{"formula": "Rb2Cu2TiSe4", "sg": "P42/nnm, No. 134", "xc": "r2SCAN+rVV10", "ΔH_f [eV atom⁻¹]": -1.12}
{"formula": "LiNbTe2", "sg": "P-3m1, No. 164", "xc": "r2SCAN", "ΔH_f [eV atom⁻¹]": -0.67}
{"formula": "K5CdAs2", "sg": "P-3m1, No. 164", "xc": "r2SCAN+rVV10", "ΔH_f [eV atom⁻¹]": -0.43}
{"formula": "Al2GaP2As", "sg": "I-4m2, No. 119", "xc": "LDA", "remark": "doubtful: it includes the strain energy of another functional's geometry", "ΔH_f [eV atom⁻¹]": -0.49}
{"formula": "CaPO3F (calcium monofluorophosphate)", "sg": "C2/m, No. 12", "xc": "r2SCAN", "ΔH_f [eV atom⁻¹]": -3.06}
{"formula": "NaAsS2", "sg": "P21/c, No. 14", "xc": "r2SCAN", "ΔH_f [eV atom⁻¹]": -0.71}
{"formula": "ordered K2Te0.75Se0.25", "sg": "Pm-3m, No. 221", "xc": "PBEsol", "ΔH_f [eV atom⁻¹]": -1.01}
{"formula": "KOsO3", "sg": "Fd-3m, No. 227", "xc": "r2SCAN+rVV10", "ΔH_f [eV atom⁻¹]": -1.45}
{"formula": "alpha-PbO2-type magnesium fluoride", "xc": "r2SCAN", "ΔH_f [eV atom⁻¹]": -3.83, "lab value": "MgF2 (P42/mnm): formation enthalpy = -1124.2 kJ/mol (298 K)"}
{"formula": "RbTe", "sg": "P-62m", "xc": "r2SCAN", "ΔH_f [eV atom⁻¹]": -1.02}
{"formula": "LiGaTc2O6", "sg": "R3, No. 146", "xc": "r2SCAN+rVV10", "ΔH_f [eV atom⁻¹]": -1.87}
{"formula": "LaPtSb", "sg": "P63/mmc, No. 194", "xc": "r2SCAN", "ΔH_f [eV atom⁻¹]": -1.33}
{"formula": "LiSc2F7", "sg": "P4/mbm, No. 127", "xc": "r2SCAN", "ΔH_f [eV atom⁻¹]": -3.97}
{"formula": "Li2Pd3Ag", "sg": "P-3m1", "xc": "r2SCAN", "ΔH_f [eV atom⁻¹]": -0.29}
{"formula": "B2 ScPt", "sg": "Pm-3m, No. 221", "xc": "PBE", "ΔH_f [eV atom⁻¹]": -1.21, "lab value": "formation enthalpy = -209.6 kJ/mol"}
{"formula": "Bi2MnTe4 (manganese bismuth telluride)", "sg": "R-3m, No. 166", "xc": "r2SCAN", "ΔH_f [eV atom⁻¹]": -0.34}